Calculated properties

tetragonal Pd2Ge (I4/mmm, No. 139) by MGGAC -> density of states within about 0.2 eV of the Fermi level 0.321 states/eV per atom, mean Fermi velocity 8.715 10⁵ m/s
orthorhombic HfZr2N(100) surface (Immm, No. 71), d_slab = 9.9 Å by DFT (PBEsol) -> work function 3.0 eV
hexagonal yttrium hexacyanocobaltate (YCo(CN)6) (P63/mmc, No. 194), electron carriers by r²SCAN + SOC -> Seebeck coefficient at 300 K (doping 1e+18 per cm³) -533 μV/K, Seebeck coefficient at 300 K (doping 1e+19 per cm³) -336 μV/K, Seebeck coefficient at 300 K (doping 1e+20 per cm³) -154 μV/K
orthorhombic Sr3BiAs (Pmmn, No. 59) by r²SCAN+rVV10 -> calculated band gap 1.1 eV
monoclinic Rb2GeS3 (C2/m, No. 12) by r²SCAN+rVV10 -> isochoric specific heat at 298 K 0.408 J/(g K)
rhombohedral Ca2Fe2Ni15 (R-3m, No. 166) by r2SCAN meta-GGA -> magnetisation 0.72 T, spin polarisation at Fermi level -67 %
tetragonal ZnRuSbO6 (P42nm, No. 102), T/K = 300 by r2SCAN meta-GGA -> frequency below which heat is carried in 100 nm grains (50%) 97 cm-1, frequency below which heat is carried in 100 nm grains (90%) 213 cm-1
monoclinic Cu3AgIn (C2/m, No. 12) by r2SCAN meta-GGA -> reflectance (450 nm) 61 %, reflectance (550 nm) 70 %, reflectance (633 nm) 79 %, reflectance (650 nm) 79 %
tetragonal NiOBr (P4/nmm, No. 129) by r²SCAN+U+rVV10 -> width of hyperbolic range 3.17 eV, mean interband ε2 from 800 to 2500 nm 3.0
trigonal Ca2MgO3 (P-3m1, No. 164) by HSE06 hybrid DFT -> lowest optical phonon at the zone centre (negative if imaginary) 163.5 cm⁻¹
tetragonal Sr2Pt3Ga4Sn (P-4m2, No. 115) by r2SCAN meta-GGA -> absorption of a small sphere in water (400 to 700 nm) 23 μm²/μm³, absorption of a small sphere in water (700 to 1350 nm) 5.6 μm²/μm³
Be4BC2N (R-3m), (10-11) surface by r2SCAN meta-GGA -> surface energy 0.9 J/m²
monoclinic AgAl(SO4)2 (C2/m, No. 12) by r2SCAN meta-GGA -> hole mass (at 18° from [101]) 3.2 m_e, hole mass (along b) 8.0 m_e, hole mass (at 12° from [10−1]) 11 m_e
SrSnTeO6 (P312), O vacancy by r²SCAN with HSE06 band edges (remark: further charges may be stable) -> zero phonon line (hole capture at charge 0) 2.35 eV, relaxation energy (hole capture at charge 0) 1.22 eV, mean phonon energy (hole capture at charge 0) 48 meV, lower bound on the Huang Rhys factor (hole capture at charge 0) 25.4, classical barrier to nonradiative capture (hole capture at charge 0) 0.26 eV, emission peak if radiative (hole capture at charge 0) 1.13 eV
SrCaIrSi (R3m) by r²SCAN+rVV10 -> calculated band gap 0.0 eV
tetragonal chromium oxide trifluoride (CrOF3) (P41, No. 76) by r²SCAN+U -> quadrupole coupling size (O) 1.75 MHz, highest NQR line (O) 0.472 MHz
Y2Cu2Zn15 (R-3m) by r2SCAN meta-GGA -> field gradient Vzz (Y) -0.85 ×10²¹ V/m², field gradient's asymmetry (Y) 0.00, field gradient Vzz (Cu) -1.70 ×10²¹ V/m², field gradient's asymmetry (Cu) 0.00, quadrupole coupling size (Cu) 9.05 MHz, highest NQR line (Cu) 4.53 MHz
SrSnBr4 (P2/m) by HSE06 hybrid DFT -> calculated band gap 3.3 eV
CdSe (Fm-3m), at 0.5 GPa by HSE06 hybrid DFT -> volume 23 Å³ per atom [measured: CdSe (P63mc) at ambient pressure: volume = 28.05 Å³/atom (diffraction)]
tetragonal Ni2Pd4CuAg(104) surface (P4/mmm, No. 123) by r2SCAN meta-GGA -> surface energy 1.4 J/m²
trigonal Ba2CaTe3 (P-3m1, No. 164), T/K = 600 by r²SCAN+rVV10 -> cubic forces at classical thermal displacements percent of harmonic 28, four phonon percent of heat carrying phonons scattering 18, tunnelling percent of conductivity 8
monoclinic Sr3Ag2Si4 (C2/m, No. 12) by r2SCAN meta-GGA -> mean Bader basin volume (Sr) 19.8 Å³, mean Bader basin volume (Ag) 26.7 Å³, mean Bader basin volume (Si) 26.7 Å³
rhombohedral InGa3P3Sb (R3m, No. 160), +1% (0001) biaxial strain, out-of-plane dimension fixed by DFT (PBEsol) -> lowest optical phonon at the zone centre (negative if imaginary) 42.69 cm⁻¹
orthorhombic diindium triselenide (In2Se3) (Imm2, No. 44), dysprosium dopant on an indium site, at the chemical potential limit most favorable to the defect by r²SCAN+rVV10 with HSE06 band edges -> formation energy with Fermi level in mid gap 1.49 eV
rhombohedral Ca2Y4SO7 (R3m, No. 160) by r2SCAN meta-GGA -> static dielectric constant 15
triclinic TlCu2SnF8 (P-1, No. 2) by r²SCAN+U -> calculated band gap 0.0 eV
tetragonal Sr6In2NF (I4/mmm, No. 139) by r2SCAN meta-GGA -> density 4.42 g/cm³, energy above competing phases -11 meV/atom, cohesive energy 3.25 eV/atom, states at Fermi level 0.35 per eV per atom
CaLaPd4Ga2 (P-6m2) by r2SCAN meta-GGA -> interband ε2 (3 eV) 8.6, interband ε2 (5 eV) 5.4
monoclinic Sr2BiFeO6 (P21/c, No. 14) by r²SCAN+U -> energy above hull 0.0 meV/atom, density 6.72 g/cm³, formation energy with spin-orbit coupling -2.140 eV/atom
monoclinic La3YSc4O12 (Pm, No. 6) by HSE06 hybrid DFT -> calculated least direct gap 5.92 eV, calculated band gap with spin-orbit coupling 5.90 eV
HgZn3Se4 (Pmn21) by HSE06 + SOC -> undoped Seebeck coefficient with scattering by density of states (900 K) -895 μV/K
rhombohedral UGeCl6 (R-3, No. 148) by r²SCAN+U shifted to the HSE06 gap -> refractive index at 589 nm (across c) 2.05, refractive index at 589 nm (along c) 2.07